Computed values

Pb₂GaTaO₆ (lead gallium tantalum oxide) in Fm3̄m was studied in r²SCAN, where its ΔEf equals -2.12 eV per atom. ZnSe grown at 1000 °C (anion share 1) with Li at a doping level of 10^18 cm⁻³ was studied in r²SCAN (remark: in holes, at the solubility limit), where its common logarithm of the doping limit per cubic centimetre equals 20.19. Within GGA-PBE, MnRhAs (manganese rhodium arsenide) in P4/nmm is found to have a ΔEf of -0.27 eV per atom. KYS2 in R-3m (+1.5% biaxial strain in the (0001) plane, other dimensions held) was studied in HSE06@PBE, where its calculated direct gap Eg,dir equals 4.186 eV. Within GGA-PBEsol, V2TlS2 in I4/mmm is found to have a lowest optical phonon frequency at Γ (imaginary shown as negative) of 46.36 1/cm. Lu₃FeO₆ (lutetium iron oxide) in Amm2 was studied in r²SCAN, where its density equals 9.18 g/cm^3, its E_compound − E_competing phases equals 26 meV per atom and its cohesive energy Ec equals 6.76 eV per atom. the Mn-Au compound MnAu₂ in Pnma (double counting: fixed, kelvin: 600) was studied in PBEsol+DMFT at 600 K with a fixed double counting, where its relative DMFT spectral weight of the magnetic ions at the poorer gap edge (taken as 0 for no gap or a gap set by a wide band) equals 0.0 % and its average long-lived magnetic moment of the Mn atoms from DMFT equals 3.9 μ_B. RbFeTi₂O₆ (rubidium iron titanium oxide) in P2/m was studied in r²SCAN, where its net magnetization equals 0.00 μB per atom. Within r²SCAN+rVV10, PClO3 in P21 is found to have a net magnetization of 0.00 μB per atom. Within GGA-PBEsol, YTe (yttrium telluride) in P6̄m2 is found to have a V/N of 28.3 Å³ per atom. Experiment gives YTe (Fm-3m) a volume of 28.30 Å³/atom (diffraction). Within GGA-PBEsol, ordered Sc₀.₅In₀.₅N in P3m1 (biaxial ε∥ = -1%, (0001) plane) is found to have a V/N of 14.6 Å³ per atom. rock-salt SrTe in Fm-3m was studied in GW (G₀W₀@PBE), where its calculated band gap equals 2.76 eV. Experiment gives it a smallest direct gap of 3.6 eV (optical spectroscopy). NaGaSeS in Cc was studied in G0W0 with the Wannier-Mott model (from r²SCAN), where its energy of the lowest-lying direct excitonic state at the G₀W₀+BSE level equals 3.79 eV. Within r²SCAN, averaged at 300 K, Tl₂MgZrS₄ (thallium magnesium zirconium sulfide) in C2/c is found to have a ⟨mh*⟩ of 0.36 m_0. Within PBEsol on HSE06 bands + SOC, zinc-blende BP in F-43m is found to have a one-third of the trace of the electron mobility tensor at 300 K of 1383 cm²/Vs and a one-third of the trace of the hole mobility tensor at 300 K of 1013 cm²/Vs. When BP (F-43m) is measured, the electron mobility is 40 cm²/(V s) (zincblende, 300 K, approximate) and the hole mobility is 500 cm²/(V s) (300 K, drift mobility, purest material). Ti4NiH5 in Cmc21 was studied in r²SCAN, where its density equals 4.69 g/cm^3, its E_compound − E_competing phases equals 41 meV per atom, its cohesive energy Ec equals 3.96 eV per atom and its density of states at the Fermi level equals 0.45 per eV per atom. Within GGA-PBEsol, TaIr2Zn in I4/mmm is found to have a net magnetization of 0.00 μB per atom. Within HSE, CsCoCl₄ (cesium cobalt chloride) in P2₁/c is found to have a calculated smallest direct gap of 3.12 eV. Zr11Te8 in P2/m was studied in r²SCAN+rVV10, where its density equals 6.56 g/cm^3, its E_compound − E_competing phases equals 46 meV per atom, its cohesive energy Ec equals 5.41 eV per atom and its density of states at the Fermi level equals 0.50 per eV per atom. Within GGA-PBEsol, La₄O₄SeS in C2/m is found to have a ΔEf of -3.21 eV per atom. Within r²SCAN, the Ni-Pd-Pt compound Ni₄PdPt in C2/m is found to have a maximum local magnetic moment of 0.92 μ_B and an energy change from FM to the most stable non-FM ordering of 68 meV per magnetic atom. Within GGA-PBEsol, BiGaN₂ (bismuth gallium nitride) in P4̄m2 is found to have a lowest optical phonon frequency at Γ (imaginary shown as negative) of 117.9 1/cm. Pb₂BO₃F in Cm was studied in r²SCAN, where its static dielectric constant κ equals 38.9. Within r²SCAN+rVV10, the (041) facet of Ba-Rh-In compound BaRhIn₂ in Cmcm is found to have an E_surf of 0.93 J/m^2.